{"formula": "Ca5Bi3F", "sg": "I4/mcm", "xc": "r2SCAN and r2SCAN+rVV10", "high-frequency dielectric constant": 11.2, "ionic permittivity": 12.4, "refractive index": 3.34, "birefringence magnitude": 0.291, "below-gap reflectance": 0.291, "electronic polarizability [Å³ per formula unit]": 47.5}
{"formula": "beta-lead(II) oxide", "sg": "Pbcm", "xc": "QSGW with the vertex", "bandgap Eg (QSGW + vertex) [eV]": 3.72, "minimum vertical gap Eg,dir at the vertex-corrected QSGW level [eV]": 3.97, "experiment": "band gap = 2.7 eV (orthorhombic, indirect); PbO (P4/nmm): smallest direct gap = 2.84 eV (300 K, optical absorption)"}
{"formula": "α-quartz silica", "sg": "P3₂21", "xc": "r2SCAN meta-GGA", "volume [A^3/atom]": 12.6, "experiment": "volume = 12.56 Å³/atom (298 K, diffraction)"}
{"formula": "Zr₅MoRh₄", "sg": "P4/mmm", "xc": "r2SCAN meta-GGA", "electric field gradient (EFG) Vzz at molybdenum nuclei [×10²¹ V/m²]": 8.79, "quadrupole asymmetry parameter for molybdenum": 0.00, "unsigned quadrupole coupling constant (QCC) of Mo [MHz]": 4.68, "highest NQR transition frequency for Mo [MHz]": 1.40}
{"formula": "AuIrO₂", "sg": "P6₃/mmc", "xc": "DFT (PBEsol)", "C33 [GPa]": 321.8, "C44 [GPa]": 27.94, "Poisson's ratio (Voigt–Reuss–Hill average)": 0.396, "vL (polycrystal) [km/s]": 4.370, "polycrystalline transverse sound velocity [km/s]": 1.813, "Debye temperature ΘD from the average sound velocity [K]": 260.0}
{"formula": "nickel perrhenate", "sg": "C2/m", "xc": "r2SCAN+U+rVV10", "magnitude of ms(Ni) with SOC [Bohr magnetons]": 1.72, "net spin moment with SOC [μB per formula unit]": 2.00}
{"formula": "LaAg₂ZnF₈", "sg": "P1̄", "xc": "r2SCAN meta-GGA", "ħω_p [eV]": 0.57, "rms electron group velocity at EF [×10⁵ m/s]": 0.55, "figure of merit ρ0λ [×10⁻¹⁶ Ω m²]": 88.9, "minimum plasma frequency [eV]": 0.26, "maximum plasma energy ħω_p [eV]": 0.87, "electrical resistivity times electron mean free path (ρ·λ) for transport along the best axis [×10⁻¹⁶ Ω m²]": 42.4}
{"formula": "Sr₄Sn₂N", "sg": "I4₁/amd", "xc": "r2SCAN meta-GGA", "calculated electronic band gap [eV]": 0.00}
{"formula": "monoclinic zirconia", "case": "Si_Zr-V_Zr complex", "xc": "HSE06 hybrid DFT", "remark": "the host may rearrange around Si_Zr–v_Zr(0); Si_Zr–v_Zr(-4) may not be converged", "transition level ε(0/4-) measured from the VBM [eV]": 1.69, "transition level ε(0/4-) measured down from the CBM [eV]": 3.52}
{"formula": "β-iron monoboride", "xc": "r2SCAN, quasi-harmonic to first order", "average linear CTE at 300 K (r2SCAN) [ppm/°C]": 7.4, "mean αL (r²SCAN, 300–1000 K) [ppm/°C]": 8.9, "thermodynamic Gruneisen parameter γth at T = 300 K from the r2SCAN meta-GGA": 1.37, "r2SCAN thermal pressure coefficient at 300 K [MPa/K]": 5.07, "experiment": "linear thermal expansion coefficient = 9.5 10⁻⁶/K (approximate, up to about 100 C)"}
{"formula": "Mg3CrN4", "sg": "Pmn21", "xc": "r2SCAN meta-GGA", "elastic constant C44 [GPa]": 67.1, "elastic constant C55 [GPa]": 71.6, "elastic constant C66 [GPa]": 54.6}
{"formula": "C₁₂H₁₁Cl₃CoN₆", "sg": "P1̄", "xc": "HSE06+D3(BJ)", "calculated electronic band gap [eV]": 3.71}
{"formula": "In₇Pb₅", "sg": "Pmm2", "case": "biaxial ε∥ = +1.5%, (001) plane", "xc": "PET-MAD-S 1.6 (machine-learned potential)", "remark": "doubtful: it relaxed to a cell whose proportions differ from the given one's by over 8%", "energy relative to the unstrained structure [meV per atom]": 0.771, "avg. in-plane stress (+ = tension) [GPa]": 0.314}
{"formula": "KCrP2S7", "sg": "C2", "xc": "r2SCAN meta-GGA", "energy separation to the next valence band of the same spin [eV]": 0.05}
{"formula": "BaLaAuTe₂S", "sg": "Cmcm", "xc": "r2SCAN+rVV10", "remark": "has imaginary modes; without LO-TO splitting", "highest phonon wavenumber at q = 0 (without LO–TO splitting) [1/cm]": 245}
{"formula": "film of cubic PrH₂(110) on β-DyH₂(111)", "xc": "r2SCAN+rVV10", "work of separation [J/m²]": 0.84, "minimum interfacial distance [Å]": 2.39, "contact potential difference Φ(PrH₂) − Φ(DyH₂) [eV]": -1.12}